Experiments find that FeCr2S4 (Fd-3m, 56 atoms per cell, 180 K, high-resolution synchrotron powder diffraction) has a cell volume V of 997 Å³. Experiments find that AgC4O3N2H7 (C2221, Z = 8, 296 K, diffraction) has a cell volume V of 1280 Å³. Experiments find that C8HBrF5N2 (P-1, Z = 2, 100 K, diffraction) has a cell volume V of 424 Å³. Experiments find that HgC4N8H6 (I41/a, 152 atoms per cell, 298 K, diffraction) has a cell volume V of 1690 Å³.